| Compound | Space group | Case | Method | Remark | Result | lab value |
|---|---|---|---|---|---|---|
| NiYO2 | C2/m | - | r²SCAN+U | - | net magnetic moment μ 0.00 μ_B/atom | - |
| PdSrGe3 | I4mm | - | r²SCAN | metallic, and in good metals electrons carry most of the heat | carrier thermal conductivity at 300 K according to the Wiedemann–Franz law 35 W/(m K); Pugh's ductility index (B/G) 2.60; longitudinal speed of sound 4.27 km/s; speed of sound (transverse waves) 2.16 km/s; average sound velocity 2.42 km/s; ΘD 262 K; minimal lattice thermal conductivity (k_min) 0.63 W/(m K) | Debye temperature = 268 K (polycrystal, calorimetric, low-temperature heat capacity) |
| Ba2Ca2As2O | I4/mmm | - | r²SCAN+rVV10 | - | root-mean-square displacement of oxygen along the c axis at 298 K 0.111 Å; square root of the mean-square displacement (MSD) of O along an axis normal to c at 298 K 0.080 Å | - |
| ilmenite-type MgGeO3 | - | +1.5% equibiaxial strain in (10-10) | rigid-ion Morse (force field) | - | mean atomic volume 10.1 Å^3/atom | unstrained MgGeO3 (R-3): volume = 9.67 Å³/atom (diffraction) |
| gamma-InSe | R3m | two-dimensional crystal, 1 ML | SCAN+rVV10 | - | surface EA 4.33 eV | InSe (layered, R3m): surface electron affinity = 4.45 eV (few layers) |
| LiNaFr2Te2 | P-4m2 | - | GGA-PBEsol | - | compression modulus 17 GPa | - |
| Au2Rb6O | P21/c | - | r²SCAN | - | net magnetic moment μ 0.04 μ_B/atom | - |
| SnZn2CsP3 | Ama2 | temperature: 300 | Boltzmann equation in PET-MAD, on a structure that the potential relaxed and DFT didn't | - | mean lattice thermal conductivity κL at 300 K (BTE, machine learning potential) 5.78 W/(m K); maximum directional lattice thermal conductivity κ_lat at T = 300 K (BTE with MLIP force constants) 5.93 W/(m K); lowest principal lattice thermal conductivity (LTC) at 300 K from a phonon BTE calculation with a machine learning potential (MLP) 5.59 W/(m K); ratio of maximum to minimum directional lattice thermal conductivity at 300 K from the Boltzmann transport equation with a machine learning interatomic potential 1.06; κL,avg (300 K, isotopically pure, BTE, MLIP) 5.85 W/(m K); mode-averaged relative phonon linewidth ⟨Γ/ω⟩ (MLFF + BTE, 300 K) 1.41 % | - |
| Zn2SiO4 | I-42d | Si vacancy | HSE06 | further charges may be stable | (4-/2-) transition level above the valence band 4.04 eV; (4-/2-) transition level below the conduction band 0.69 eV | - |
| CuK4RbSb2(11-20) slab | R-3m | 11.8 Å thick film | SCAN+rVV10 | - | surface ionisation energy 2.63 eV | - |
| Cu4Pt3IrAs | Amm2 | - | r²SCAN | - | mean atomic volume 14.0 Å^3/atom | - |
| Ca4SrP8 | C2/m | - | HSE06 | - | electronic dielectric constant 7.78; refractive index 2.79; birefringence δ 0.067; sub-bandgap reflectance 0.223; optical polarizability 49.8 Å³ per formula unit | - |